First-principles data

Calculations on Ba(XeF2)5(AsF6)2 (Fmmm) with DFT (r2SCAN) yield an effective mass of holes in the b direction of 2.4 m0 and a mh* along a of 2.5 m0. Calculations on Y6Mg5Al (Cmmm) with DFT (r2SCAN) yield a spectral reflectance R(λ) at 450 nm of 54 %, a spectral reflectance R(λ) at 550 nm of 55 %, a spectral reflectance R(λ) at 633 nm of 55 % and a spectral reflectance R(λ) at 650 nm of 55 %. With DFT (r2SCAN), we obtain for a Ni5Pd2Pt2(100) slab (No. 12) (5.2 Å thick film) (remark: doubtful: it includes the strain energy of another functional's geometry) a surface energy γ of 2.20 J m⁻². With r2SCAN+U, we obtain for FeLaBa2O6 (No. 225) (600 K) a 50% thermal conductivity accumulation frequency at 100 nm grain size of 113 cm^-1 and a 90% thermal conductivity accumulation frequency at 100 nm grain size of 388 cm^-1. With DFT (r2SCAN), we obtain for Sn7S2SeTe4 (No. 160) a minimum optical phonon frequency ω_min at the Γ point (imaginary modes negative) of 18.56 cm^-1. With r2SCAN+U, we obtain for V2HfO6 (No. 12) (300 K) a κL ∥ a (within one 100 nm grain) of 3.7 W m-1 K-1, a lattice thermal conductivity κL of an individual 100 nm crystallite along the b axis of 6.1 W m-1 K-1 and a lattice thermal conductivity along the c axis within a single 100 nm grain of 4.5 W m-1 K-1. With vdW-DF-C09, we obtain for zinc blende magnesium selenide (No. 216) (under biaxial strain of +1.6% in the (001) plane) an atomic volume of 26.9 Å³/atom. With SCAN, we obtain for TlNa2KBr2Cl2 (No. 10) (remark: doubtful: it includes the strain energy of another functional's geometry) a mixing energy relative to KNa2TlCl4 and KNa2TlBr4 in the P2/m structure of 11.98 meV/atom. Calculations on NbZrBa2O6 (No. 51) (superlattice period 2 + 2) with DFT-PBEsol yield a formation enthalpy of -3.17 eV per atom. With DFT (r2SCAN), we obtain for Ni7La3Ge4 (No. 12) a density of states at the Fermi level of 0.57 per eV per atom. With r2SCAN+rVV10 and r2SCAN, we obtain for Sr3Si2As4 (No. 15) an electron Fröhlich coupling constant of 0.872, an electron polaron binding energy of 21 meV, an electron polaron effective mass of 0.49 m0, a Fröhlich α (holes) of 0.861, a hole polaron binding energy of 21 meV and an effective mass of the hole polaron of 0.51 m0. With r2SCAN+rVV10, we obtain for a Pd(110) contact to MoSSe monolayer (S side down) a Wad (unrelaxed) of 1.68 J m⁻², a vertical distance between the monolayer and the surface of 2.13 angstrom and a contact work function of 4.81 eV. With DFT (r2SCAN), we obtain for Ag2Au3Co3 (No. 6) a DOS within ~0.4 eV of EF of 0.505 states/eV per atom and a highest spin magnetic moment among all atomic sites of 2.089 μB. When CuNaSe (P4/nmm) is measured, the volume is 19.11 Å³/atom (diffraction). Calculations on CuNaSe (No. 187) with vdW-DF yield an atomic volume of 22.5 Å³/atom. With r2SCAN+rVV10, we obtain for C10H10Br2HgN6O2 (No. 2) a hole effective mass at 5 degrees from the direction perpendicular to the bc plane of 0.39 m0 and an effective mass of holes in the b direction of 3.0 m0. Calculations on interstitial O in ordered NiGe0.25Si0.75 (No. 11) with DFT (r2SCAN) yield a binding energy of a single interstitial O atom of 0.37 eV, a ΔV_rel(O_i) of 12.8 Å³ and a change in total magnetic moment of the cell on adding one O atom of 0.00 μB. Calculations on Al4LiIr5 (No. 123) (at the lattice parameters of Ir5ZnAl4) with hybrid DFT (HSE06) yield a DOS within ~0.2 eV of EF of 0.152 states/eV per atom. With DFT-PBEsol, we obtain for Al3Au4 (No. 139) a formation enthalpy of -0.40 eV per atom. Calculations on AlGaRhCo (No. 216) with DFT (r2SCAN) yield a 3d orbital population per Co atom (occupied states) of 8.0, a band center ε_3d − EF of occupied Co states of -1.90 eV, a 4d orbital population per Rh atom (occupied states) of 8.5, a band center ε_4d − EF of occupied Rh states of -3.25 eV, a 4s orbital population per Ga atom (occupied states) of 1.0 and a band center ε_4s − EF of occupied Ga states of -8.09 eV. With hybrid DFT (HSE06), we obtain for TmH3 (P-3c1) a thermoelectric power of the undoped crystal at room temperature of 26 μV K⁻¹, a thermoelectric power of the undoped crystal at 600 K of 20 μV K⁻¹ and a thermoelectric power of the undoped crystal at 900 K of 17 μV K⁻¹. Experiment gives LaC2 (I4/mmm) a volume of 16.95 Å³/atom (diffraction). With SCAN, we obtain for tetragonal lanthanum carbide an atomic volume of 17.0 Å³/atom. With DFT (r2SCAN), we obtain for O substituting for N (site 4 of 4) in TaNb2N3 (Imm2) (1 in 12) a DOS within ~0.4 eV of EF of 0.120 states/eV per atom. Calculations on the AgInS2(103)/CuAlTe2(103) heterojunction with r2SCAN+rVV10 (remark: not checked against measurements) yield a valence band offset (AgInS2 relative to CuAlTe2) of -0.84 eV and a conduction band offset (AgInS2 relative to CuAlTe2) of -1.61 eV. With r2SCAN+U, we obtain for VCrSc2O6 (No. 146) an average vibrational frequency of the scandium atoms of 278 cm^-1, an average vibrational frequency of the chromium atoms of 310 cm^-1, an average vibrational frequency of the vanadium atoms of 298 cm^-1 and an average vibrational frequency of the oxygen atoms of 444 cm^-1. With r2SCAN+rVV10, we obtain for a film of Ti2GaC(0001) on Ti3O(0001) a work of separation of 4.79 J m⁻², a shortest nearest-neighbor distance across the interface of 2.11 angstrom and a ΔΦ (Ti2GaC relative to Ti3O) of 0.65 eV. With r2SCAN+rVV10, we obtain for Al2SeS2 (No. 12) an elastic constant C11 of 27.8 GPa, an elastic constant C12 of 15.7 GPa, an elastic constant C13 of 2.4 GPa, an elastic constant C22 of 156 GPa, an elastic constant C23 of 27.5 GPa and an elastic constant C33 of 134 GPa. With DFT (r2SCAN), we obtain for ZnTa (No. 123) a real part of the dielectric function at 633 nm of 4.9 and an imaginary part of the dielectric function at 633 nm of 21. Calculations on Fr2NiBr5 (I4mm) with r2SCAN+U+rVV10 shifted to the HSE06 gap yield a computed absorption onset energy minus bandgap of 0.18 eV, a threshold energy for direct absorption of 10 per micrometer of 1.12 eV, a direct contribution to the absorption coefficient at 589 nm of 1.8 per μm and an ideal PCE at 0.5 μm absorber thickness (direct transitions only) of 22.4 %. Calculations on AlZnSr3 (No. 63) with r2SCAN+rVV10 yield a ħω_p (intraband, unscreened) of 2.64 eV, a lowest of the three principal unscreened plasma energies of 2.57 eV, a lowest plasmon excitation energy of 9.35 eV, a plasmonic figure of merit −ε′/ε″ at 633 nm of 0.78, a total solar absorptance of an opaque surface of 37 % and a visible transmittance T_vis at a film thickness of 10 nm of 45 %. Calculations on holes in o-MgB12C2 with r2SCAN+SOC yield a S (600 K, doping 1e+18 cm⁻³) of 658 μV K⁻¹, a S (600 K, doping 1e+19 cm⁻³) of 461 μV K⁻¹, a S (600 K, doping 1e+20 cm⁻³) of 276 μV K⁻¹ and a S (600 K, doping 1e+21 cm⁻³) of 153 μV K⁻¹. Calculations on Sr2IrZn (R3m) with r2SCAN+rVV10 yield a ħω_p (intraband, unscreened) of 3.80 eV, a lowest plasmon excitation energy of 5.57 eV, a plasmonic figure of merit −ε′/ε″ at 633 nm of 0.30, a total solar absorptance of an opaque surface of 47 %, a visible transmittance T_vis at a film thickness of 10 nm of 38 % and an energy width ΔE of the hyperbolic window of 0.00 eV. With DFT (r2SCAN), we obtain for BaYb2Si3O10 (P21/m) an average Ba Bader charge of 1.67 e, an average Yb Bader charge of 2.23 e, an average Si Bader charge of 3.32 e and an average O Bader charge of -1.61 e.